The measured ionization energy of tantalum is 7.55 eV.

The ionization energy of mercury is 10.44 eV.

What is the ionization energy of hydrogen? It is 13.60 eV.

The measured ionization energy of erbium is 6.11 eV.